DFT results

Sc2AgSn4 (I4/mmm)
functional: DFT-r2SCAN
hull distance: 83 meV atom⁻¹
crystal binding energy relative to isolated atoms: 3.76 eV/atom
Fermi-level density of states: 0.44 per eV per atom
bare Sommerfeld coefficient: 7.21 mJ/(mol K²)
D_calc: 6.67 g cm⁻³
DFT+SOC formation energy: -0.334 eV/atom

LaNiRuGe₂ (lanthanum nickel ruthenium germanide) (I4̄m2)
functional: DFT-r2SCAN
hull distance: 43 meV atom⁻¹
crystal binding energy relative to isolated atoms: 5.20 eV/atom
Fermi-level density of states: 0.47 per eV per atom
bare Sommerfeld coefficient: 5.60 mJ/(mol K²)
D_calc: 8.15 g cm⁻³

intermetallic SrAuZn₂In (I4mm)
functional: DFT-r2SCAN
hull distance: 68 meV atom⁻¹
crystal binding energy relative to isolated atoms: 2.55 eV/atom
Fermi-level density of states: 0.48 per eV per atom
bare Sommerfeld coefficient: 5.70 mJ/(mol K²)
D_calc: 7.74 g cm⁻³
DFT+SOC formation energy: -0.444 eV/atom

intermetallic Ti₈CoAu₃ (P4/mmm)
functional: DFT-r2SCAN
hull distance: 62 meV atom⁻¹
crystal binding energy relative to isolated atoms: 4.72 eV/atom
Fermi-level density of states: 0.47 per eV per atom
bare Sommerfeld coefficient: 13.2 mJ/(mol K²)
D_calc: 8.75 g cm⁻³
DFT+SOC formation energy: -0.361 eV/atom

intermetallic AgAu₂Zn₆ (C2/m)
functional: DFT-r2SCAN
hull distance: 63 meV atom⁻¹
crystal binding energy relative to isolated atoms: 2.16 eV/atom
Fermi-level density of states: 0.28 per eV per atom
bare Sommerfeld coefficient: 5.94 mJ/(mol K²)
D_calc: 10 g cm⁻³
DFT+SOC formation energy: -0.107 eV/atom

intermetallic Co₂NiPd₆ (Fmmm)
functional: DFT-r2SCAN
hull distance: 0.0 meV atom⁻¹
crystal binding energy relative to isolated atoms: 4.33 eV/atom
Fermi-level density of states: 0.80 per eV per atom
bare Sommerfeld coefficient: 17.10 mJ/(mol K²)
D_calc: 10.93 g cm⁻³

intermetallic Sr₂PdPt₄Al₃ (P4̄m2)
functional: DFT-r2SCAN
hull distance: 96 meV atom⁻¹
crystal binding energy relative to isolated atoms: 5.06 eV/atom
Fermi-level density of states: 0.47 per eV per atom
bare Sommerfeld coefficient: 11.1 mJ/(mol K²)
D_calc: 9.72 g cm⁻³
DFT+SOC formation energy: -0.916 eV/atom

intermetallic LaAuGa₄ (P2₁/m)
functional: DFT-r2SCAN
hull distance: 109 meV atom⁻¹
crystal binding energy relative to isolated atoms: 3.63 eV/atom
Fermi-level density of states: 0.36 per eV per atom
bare Sommerfeld coefficient: 5.10 mJ/(mol K²)
D_calc: 8.45 g cm⁻³
DFT+SOC formation energy: -0.520 eV/atom

CaRh₂P₂ (calcium rhodium phosphide) (I4/mmm)
functional: DFT-r2SCAN
hull distance: 32 meV atom⁻¹
crystal binding energy relative to isolated atoms: 5.01 eV/atom
Fermi-level density of states: 0.63 per eV per atom
bare Sommerfeld coefficient: 7.45 mJ/(mol K²)
D_calc: 6.57 g cm⁻³
experiment: Sommerfeld coefficient = 10.7 mJ/(mol K²) (by heat capacity, on single crystals)

TlAgHg₂F₈ (thallium silver mercury fluoride) (Pmmm)
functional: DFT-r2SCAN
hull distance: 18 meV atom⁻¹
crystal binding energy relative to isolated atoms: 2.74 eV/atom
Fermi-level density of states: 0.17 per eV per atom
bare Sommerfeld coefficient: 4.7 mJ/(mol K²)
D_calc: 8.43 g cm⁻³
DFT+SOC formation energy: -1.639 eV/atom

intermetallic SrGa₂Sn₄ (Cmmm)
functional: DFT-r2SCAN
hull distance: 161 meV atom⁻¹
crystal binding energy relative to isolated atoms: 3.07 eV/atom
Fermi-level density of states: 0.39 per eV per atom
bare Sommerfeld coefficient: 6.44 mJ/(mol K²)
D_calc: 6.06 g cm⁻³
DFT+SOC formation energy: -0.138 eV/atom

intermetallic Pt₃Cu₄ (Imm2)
functional: DFT-r2SCAN
hull distance: 66 meV atom⁻¹
crystal binding energy relative to isolated atoms: 4.77 eV/atom
Fermi-level density of states: 0.58 per eV per atom
bare Sommerfeld coefficient: 9.52 mJ/(mol K²)
D_calc: 14.99 g cm⁻³
DFT+SOC formation energy: -0.102 eV/atom

K₂AgCuCl₆ (potassium silver copper chloride) (C2/m)
functional: r2SCAN+U+rVV10
hull distance: 21 meV atom⁻¹
Fermi-level density of states: 0.13 per eV per atom
bare Sommerfeld coefficient: 3.1 mJ/(mol K²)
D_calc: 3.21 g cm⁻³

InTa₄Se₈ (indium tantalum selenide) (F4̄3m)
functional: DFT-r2SCAN
hull distance: 22 meV atom⁻¹
crystal binding energy relative to isolated atoms: 5.06 eV/atom
Fermi-level density of states: 0.57 per eV per atom
bare Sommerfeld coefficient: 17.4 mJ/(mol K²)
D_calc: 8.25 g cm⁻³
DFT+SOC formation energy: -0.872 eV/atom

La2Pd3PtZn4 (P-4m2)
functional: DFT-r2SCAN
hull distance: 45 meV atom⁻¹
crystal binding energy relative to isolated atoms: 3.89 eV/atom
Fermi-level density of states: 0.48 per eV per atom
bare Sommerfeld coefficient: 11.4 mJ/(mol K²)
D_calc: 9.08 g cm⁻³
DFT+SOC formation energy: -0.713 eV/atom

Ba₂Ni₅Si₄ (barium nickel silicide) (C2/m)
functional: DFT-r2SCAN
hull distance: 8 meV atom⁻¹
crystal binding energy relative to isolated atoms: 4.74 eV/atom
Fermi-level density of states: 0.48 per eV per atom
bare Sommerfeld coefficient: 12.4 mJ/(mol K²)
D_calc: 5.62 g cm⁻³